DFT results

Formula	Space group	System	Method	Remark	Result	experiment
a-Si–Ca–O–N (39.4 at.% Si, 2.5 at.% Ca, 11.6 at.% O and 46.5 at.% N)	-	-	r²SCAN	a learned potential made the glass	static k value 8.183	-
troilite (FeS)	-	-	r2SCAN shifted to the HSE06 gap	-	computed onset–gap separation (E$_{onset}$ − E$_{gap}$) 0.02 eV; absorption threshold for vertical transitions at α = 10 μm⁻¹ 2.37 eV; coefficient of direct absorption for 589 nm light 0.00 per μm; theoretical maximum power conversion efficiency of a 0.5 μm thick solar cell from direct absorption 15.2 %	-
Sn(SCN)F	Pnma	electrons	r2SCAN with spin–orbit coupling	-	Seebeck coefficient (1e+18 cm⁻³ doping, 600 K) -696 uV/K; Seebeck coefficient (1e+19 cm⁻³ doping, 600 K) -498 uV/K; Seebeck coefficient (1e+20 cm⁻³ doping, 600 K) -299 uV/K; Seebeck coefficient (1e+21 cm⁻³ doping, 600 K) -108 uV/K	-
F25 Fe4 Mn4	P1	-	a test of r2SCAN+U's magnetic order (no splitting calculated)	-	mean AM spin splitting at the HSE06 level 0.000 eV	-
Li1 O2	R-3m	-	r2SCAN+rVV10	the magnetic order is undecided	net magnetic moment μ 0.00 μ_B/atom	-
Co3 In1 Mg2	Cmmm	-	PET-OMat-S (machine-learned potential)	-	lowest zone-centre optic mode frequency (negative when imaginary) 23.76 1/cm	-
bcc W(100)/chalcopyrite CuAlTe$_{2}$(001) interface	-	-	r2SCAN+rVV10	this method failed a lab check: work of separation	interfacial work of separation 2.78 J/m²	-
Bi1 In1 Pd2 Ti2	I-42d	-	r²SCAN	-	V$_{zz}$(Ti) -1.88 ×10²¹ V/m²; titanium electric field gradient (EFG) asymmetry parameter 0.93; abs(C$_{Q}$) for Ti 11.2 MHz; highest nuclear quadrupole resonance frequency of titanium 2.18 MHz; V$_{zz}$(In) -1.40 ×10²¹ V/m²; indium electric field gradient (EFG) asymmetry parameter 0.00	-
Ca4 O19 P6	P-1	-	HSE06	-	computed minimum vertical gap between the valence and conduction bands 7.46 eV; computed E$_{gap}$ with SO coupling 7.44 eV	-
Cl6 In1 Na3	P-31c	-	r2SCAN+rVV10	-	elastic tensor component C$_{11}$ 33.8 GPa; elastic tensor component C$_{12}$ 18.8 GPa; elastic tensor component C$_{13}$ 16.2 GPa; elastic tensor component C$_{33}$ 37.1 GPa; elastic tensor component C$_{44}$ 10.3 GPa; elastic tensor component C$_{15}$ 0.8 GPa	-
Na2Ni2MnO6	C2/m	-	HSE06	-	computed minimum vertical gap between the valence and conduction bands 2.48 eV	-
F6 La1 V1	Fm-3m	-	r2SCAN+U	-	VB effective density of states at room temperature 1.7e+21 cm^-3; energy separation to the next valence band of the same spin 0.00 eV	-
cubic Laves phase LuAl2	Fd-3m	-	PBE	-	average volume per atom 19.4 Å³ per atom	-
RbUS3	Pm-3m	-	r2SCAN+rVV10	-	V$_{zz}$(Rb) 0.00 ×10²¹ V/m²; V$_{zz}$(U) 0.00 ×10²¹ V/m²; V$_{zz}$(S) 0.183 ×10²¹ V/m²; sulfur electric field gradient (EFG) asymmetry parameter 0.00; abs(C$_{Q}$) for S 0.307 MHz; highest nuclear quadrupole resonance frequency of sulfur 0.154 MHz	-
As4 Ni4 Zr3	Pm	-	r²SCAN	-	net magnetic moment μ 0.00 μ_B/atom	-
In1 Rh1 Ru1 Zr1	F-43m	-	r²SCAN	-	density of states at the Fermi energy 0.091 per eV per atom	-
As1 Ge3 Li1 Te5	R3m	(21-310) surface plane	band alignment in G0W0 (on r2SCAN's bands)	-	surface G0W0 ionization potential 5.17 eV; EA (G0W0, most stable surface) 4.31 eV	-
MgMnO$_{3}$ ilmenite	-	-	HSE06	-	largest atomic magnetic moment 2.60 μ_B; J$_{s}$ 0.00 T; lowest energy among non-FM spin configurations, referenced to FM -2 meV per magnetic atom	ordered moment 2.527 μB (for Mn, 3 K, powder neutron diffraction)
B14 Ca1 Mg1	Imma	at 600 K	r²SCAN	-	phononic part of the thermal conductivity for heat flow along the crystallographic a axis 12 W/mK; κ$_{lat}$ (b axis) 11 W/mK; phonon thermal conductivity parallel to c 13 W/mK	-
SnGe2O4	P42/mbc	at 300 K	r²SCAN	-	lattice thermal conductivity 9.1 W/mK; monoisotopic lattice thermal conductivity 9.3 W/mK; phonon thermal conductivity for a grain size of 100 nm 4.7 W/mK; lattice component of thermal diffusivity 4.1 mm²/s; C$_{V}$ per unit volume 2.21 MJ/(m³ K); heat-capacity-weighted anharmonic linewidth (% of frequency) 2.1	-
Ag1 Ba1 Cu1 Sb2	P4/nmm	-	r2SCAN+rVV10	-	elastic tensor component C$_{11}$ 93.6 GPa; elastic tensor component C$_{12}$ 46.2 GPa; elastic tensor component C$_{13}$ 51.1 GPa; elastic tensor component C$_{33}$ 90.7 GPa; elastic tensor component C$_{44}$ 37.7 GPa; elastic tensor component C$_{66}$ 28.5 GPa	-
MgGeTe2	R-3m	Ge vacancy	HSE06	further charges may be stable	(0/-1) charge transition level above the VBM 0.00 eV; (0/-1) charge transition level below the CBM 0.63 eV; (-1/-2) charge transition level above the VBM 0.00 eV; (-1/-2) charge transition level below the CBM 0.63 eV	-
Sc1 Zr3	Pmm2	-	r2SCAN+D3(BJ)	-	computed VBM–CBM gap 0.00 eV	-
Ga2 Mg1 Si1 Sr1	Imm2	-	r²SCAN	-	shear modulus 32.7 GPa; tensile modulus 81.7 GPa; Poisson's ratio 0.25; ρ$_{calc}$ 4.31 g/cm^3; hydrostatic bulk modulus 54.4 GPa; universal anisotropy index A^U 0.26	-